crystal & symmetry & system & method & remark & result & experiment \\
\hline
Li2NiPdCd2In2 & P-4m2 & - & r2SCAN meta-GGA & - & real relative permittivity (n² − k²) at 633 nm -5.1; imaginary permittivity ε″ at 633 nm 13 & - \\
amorphous O-Hf (33.3 at.% Hf, balance O) & - & B$_\text{i}$, site-averaged, E$_F$ at the VBM, referenced to α-rhombohedral B & r2SCAN meta-GGA & the same calculation in HSE06 failed its lab check; a learned potential made the glass & formation energy E^f[X^q] at q = +3 -7.64 eV; formation energy E^f[X^q] at q = +2 -4.03 eV; formation energy E^f[X^q] at q = +1 -1.09 eV & - \\
PdAu$_2$Sn$_4$ & C2/m, No. 12 & - & r2SCAN meta-GGA & - & Fermi-level DOS including spin-orbit effects 0.33 per eV per atom & - \\
Mn2MoAl & Fm-3m & - & r2SCAN meta-GGA & - & C$_{11}$ 176 GPa; C$_{12}$ 111 GPa; C$_{44}$ 116 GPa & - \\
C$_7$H$_{11}$N$_3$O$_2$S & P$\bar{1}$, No. 2 & - & HSE06 hybrid DFT & - & calculated lowest direct bandgap 3.28 eV; calculated SOC-corrected band gap 3.24 eV & - \\
Sr6Fe(CN2)2N3 & P21212 & - & r²SCAN and PBEsol+U & signs depend on the cell's orientation & e$_{14}$ -0.42 C m⁻²; e$_{25}$ -0.34 C m⁻²; e$_{36}$ -0.31 C m⁻² & - \\
BaSrCdF6 & Imm2 & - & DFT (PBEsol) & - & lowest zone-centre optic mode frequency (negative when imaginary) 72.28 cm⁻¹; ⟨ε$_∞$⟩ 2.531; long-wavelength refractive index n$_∞$ averaged over polarisation directions 1.591 & - \\
SrCuSbTe$_3$ & P2$_1$/m, No. 11 & n-type conduction & r²SCAN + spin-orbit coupling & The undoped crystal's own electrons and holes change the coefficient by 10 μV/K or more up to 10¹⁸ per cm³ at 600 K and up to 10¹⁹ at 900 K, and the second set's often at heavier doping and lower temperature too. Those values hang on the gap, and on giving electrons and holes the same relaxation time. r2SCAN usually makes a gap too narrow. HSE06 gives these bands a gap of 0.89 eV & (PF/τ)_max (300 K) 4.2 ×10¹⁰ W/(m K² s); (PF/τ)_max (600 K) 9.9 ×10¹⁰ W/(m K² s); (PF/τ)_max (900 K) 16 ×10¹⁰ W/(m K² s) & - \\
SrLaCrO$_4$ & I4mm, No. 107 & - & r²SCAN+U & - & magnetic moment 0.00 μ_B/atom & - \\
NiTc$_2$O$_8$ & P$\bar{3}$m1, No. 164 & - & HSE06 hybrid DFT & - & largest sphere-integrated Ni moment magnitude 1.72 μ_B & - \\
ordered TiS$_{1.25}$Te$_{0.75}$ & P3m1, No. 156 & - & rVV10 & - & lowest zone-centre optic mode frequency (negative when imaginary) 14.66 cm⁻¹ & - \\
Sr$_3$LaCo$_2$O$_8$ & Cm, No. 8 & - & r²SCAN+U & - & principal component of the electric field gradient at the lanthanum site -11.7 ×10²¹ V/m²; La quadrupolar asymmetry parameter η$_Q$ 0.14; La NQCC (absolute value) 58.4 MHz; highest-frequency La NQR line 12.5 MHz & - \\
Mn$_2$Pd$_8$P & Immm, No. 71 & - & r2SCAN meta-GGA & - & avg. Bader vol. (Mn) 11.0 Å3; avg. Bader vol. (Pd) 16.4 Å3; avg. Bader vol. (P) 11.9 Å3 & - \\
Zn(N$_3$)$_2$ & C2, No. 5 & n-type conduction & HSE06 + spin-orbit coupling & - & Seebeck coefficient (1e+18 cm⁻³ doping, 300 K) -616 uV/K; Seebeck coefficient (1e+19 cm⁻³ doping, 300 K) -418 uV/K; Seebeck coefficient (1e+20 cm⁻³ doping, 300 K) -224 uV/K; Seebeck coefficient (1e+21 cm⁻³ doping, 300 K) -54 uV/K & - \\
amorphous magnesium silicon oxynitride (Si/(Mg+Si) = 0.5, N/(N+O) = 0.4) & - & - & r²SCAN+rVV10 & a learned potential made the glass & electronic dielectric constant ε$_{el}$ 3.18; static dielectric constant ε$_0$ 8.97 & - \\
Ni(001) on a LiF(001) (rock salt structure) substrate & - & - & r²SCAN+rVV10 with HSE06 band edges & - & n-type Schottky barrier height 6.11 eV & - \\
C6H2B2Cl2O4 & P-1 & - & r²SCAN+D4 & - & atomic volume 12.8 Å³ per atom & volume = 13.04 Å³/atom (100 K, diffraction) \\
Rb$_2$MoI$_4$Br$_2$ & I4/mmm, No. 139 & - & MACE-MPA-0 (machine-learned potential) & doubtful: it relaxed to a cell whose proportions differ from the given one's by over 8% & lowest zone-centre optic mode frequency (negative when imaginary) -25.96 cm⁻¹ & - \\
Cd$_7$S$_5$Se$_2$ & I$\bar{4}$m2, No. 119 & V$_\text{S}^{0}$ (site 2 of 3), 28-site supercell & HSE06 hybrid DFT & - & calculated largest energy gap near the Fermi level 1.459 eV; calculated energy gap between occupied and unoccupied states 1.459 eV & - \\
CdZn2S3 & Cc & interstitial H, in the growth that favours it most & r²SCAN with HSE06 band edges & - & E$_f$(q = +1, E$_F$ = E$_{VBM}$) 0.31 eV; E$_f$(q = 0, E$_F$ = E$_{VBM}$) 2.91 eV; E$_f$(q = -1, E$_F$ = E$_{VBM}$) 4.36 eV & - \\
InP & P6$_3$/mmc, No. 194 & at 2 GPa & PET-OMat-S (machine-learned potential) & without LO-TO splitting & highest optical phonon frequency at Γ 252 cm⁻¹ & InP (zinc blende, F-43m) at ambient pressure: highest zone-centre phonon = 302 cm⁻¹ (confocal micro-Raman) \\
MgHfRuAu & F$\bar{4}$3m, No. 216 & - & DFT (PBEsol) & - & lowest zone-centre optic mode frequency (negative when imaginary) 120.8 cm⁻¹ & - \\
Fr5Rb3H8 & R-3m & - & HSE06 hybrid DFT & - & calculated lowest direct bandgap 2.85 eV; calculated SOC-corrected band gap 2.76 eV; calculated smallest direct gap including spin–orbit coupling (SOC) 2.76 eV & - \\
V$_5$Zn & C2/m, No. 12 & - & r2SCAN meta-GGA & - & unscreened plasma frequency 3.73 eV; rms band velocity at the Fermi level 2.95 ×10⁵ m/s; bulk resistivity × electron mean free path 11.1 ×10⁻¹⁶ Ω m²; minimum unscreened plasma frequency 2.78 eV; maximum plasma frequency 4.69 eV; resistivity × MFP along the best axis 7.28 ×10⁻¹⁶ Ω m² & - \\